Calculated properties

compound, symmetry, system, method, result, measured
tetragonal BIT, -, free carriers (electrons), HSE06+SOC, Seebeck coefficient at 900 K and a carrier concentration of 1e+18 cm⁻³ -566 μV/K; Seebeck coefficient at 900 K and a carrier concentration of 1e+19 cm⁻³ -369 μV/K; Seebeck coefficient at 900 K and a carrier concentration of 1e+20 cm⁻³ -189 μV/K; Seebeck coefficient at 900 K and a carrier concentration of 1e+21 cm⁻³ -89 μV/K, -
MnSn2, Fddd, -, r²SCAN, worst-axis ρ_0λ 30.5 ×10⁻¹⁶ Ω m², -
SrPd2Zn9, I41/amd, -, r²SCAN, plasma frequency 3.79 eV; √⟨v_F²⟩ 4.11 ×10⁵ m/s; product of resistivity and mean free path 15.9 ×10⁻¹⁶ Ω m²; minimum plasma frequency 3.69 eV; largest intraband plasma frequency 3.84 eV; product of bulk resistivity and mean free path (ρ_0λ) along the optimal axis 15.5 ×10⁻¹⁶ Ω m², -
Hg3Zn3Se4Te2, Cm, (100) in-plane biaxial strain of +0.8%, PET-MAD-S 1.6+D3(BJ) (machine-learned potential), cell volume per atom 28 Å³/atom, -
BaRhIrGa2, P4/nmm, -, r²SCAN, L* (CIELAB colour) 79; a* -1; b* -2; C*_ab 2, -
Sr2PdCuIn4, Amm2, -, r²SCAN, Pd-site V_zz 5.11 ×10²¹ V/m²; palladium electric field gradient (EFG) asymmetry parameter 0.39; unsigned quadrupole coupling constant (QCC) of Pd 81.5 MHz; Pd NQR frequency ν_NQR (highest line) 23.8 MHz; Cu-site V_zz -1.57 ×10²¹ V/m²; copper electric field gradient (EFG) asymmetry parameter 0.62, -
Ba2YF7, C2/c, -, r²SCAN, average electron effective mass 0.81 m₀, -
Mg3Pd3Au2, Pmmm, -, r²SCAN, density of states at the Fermi energy 0.22 per eV per atom, -
RbTl2SF, P21/m, -, r2SCAN+rVV10, ΔE_hull 82 meV/atom; E_coh 3.24 eV per atom; ρ_calc 6.59 g/cm^3; formation energy E_f calculated with spin–orbit coupling (SOC) -1.288 eV per atom, -
PtGeSe, Pca21, calculated at 600 K, r²SCAN, phonon frequency below which 50% of the heat is carried for a grain size of 100 nm 66 cm⁻¹; phonon frequency below which 90% of the heat is carried for a grain size of 100 nm 124 cm⁻¹, -
Ca3CoN3, P63/m, -, r²SCAN, Weiss temperature -72 K, -
FePd6Ag, P4/mmm, -, r2SCAN+SOC, magnetic anisotropy energy (MAE) -0.23 meV per magnetic atom; spin magnetisation 0.50 T, -
BaBi, C2/m, -, r2SCAN+rVV10, interband imaginary permittivity ε″ at 0.5 eV 2.2; interband imaginary permittivity ε″ at 0.75 eV 4.3; interband imaginary permittivity ε″ at 1 eV 5.7; interband imaginary permittivity ε″ at 1.25 eV 5.2; interband imaginary permittivity ε″ at 1.5 eV 7.0; interband imaginary permittivity ε″ at 2 eV 9.8, -
Sr3SnS4, Pmm2, -, r²SCAN, n_a 2.743; n (E ∥ b) 2.353; n_c 2.634, -
NbPd4Au, C2/m, -, r²SCAN, bulk modulus K 198 GPa, -
LiCaMgSiN3, C2/m, -, HSE, calculated bandgap energy 4.2 eV, "LiCaMgSiN3 (C2/m): band gap 4.6 eV (powder, doped, UV/vis reflectance edge)"
La3AlO(1 1 0) surface, Pm-3m, -, r2SCAN+rVV10, work function φ 2.8 eV, -
WRh6Sn, P4/mmm, -, r²SCAN, L* (CIELAB colour) 86; a* -2; b* -1; C*_ab 3, -
RhPSe, P213, -, r²SCAN, α_h 0.101; h⁺ polaron binding energy 4.3 meV; hole effective mass including the polaron correction 0.39 m₀; mean LO phonon frequency ω_LO 43 meV, -
Zr2GeSiTe2, P-4m2, -, r²SCAN, electron-phonon coupling parameter λ_ep 0.19; Σλ_ν/λ for the three lowest phonon branches (ν = 1–3) 16 %; T_c 0.00 K; anisotropic superconducting transition temperature 0.00 K; Sommerfeld constant γ including the electron-phonon factor (1 + λ) 3.6 mJ/(K² mol of formula units); sum of the spin-up and spin-down DOS at the Fermi energy 0.22 per eV per atom, -
Pt5InAs, P4/mmm, -, SCAN, D(E) averaged from about 0.2 eV below to about 0.2 eV above E_F 0.190 states/eV per atom, -
Zr2SnS6, P-3m1, (0001) in-plane biaxial strain of -2.4%, PET-MAD-S 1.6+D3(BJ) (machine-learned potential), cell volume per atom 22 Å³/atom, -
cubic YSe (100)/cubic LaNi2 (100) interface, -, -, r2SCAN+rVV10, work of separation per unit area 1.52 J m-2; minimum interfacial distance 2.38 angstrom; contact potential difference Φ(film) − Φ(substrate) -0.76 eV, -
Rh2In3, P-3m1, -, r²SCAN, interband imaginary permittivity ε″ at 3 eV 8.1; interband imaginary permittivity ε″ at 5 eV 8.5, -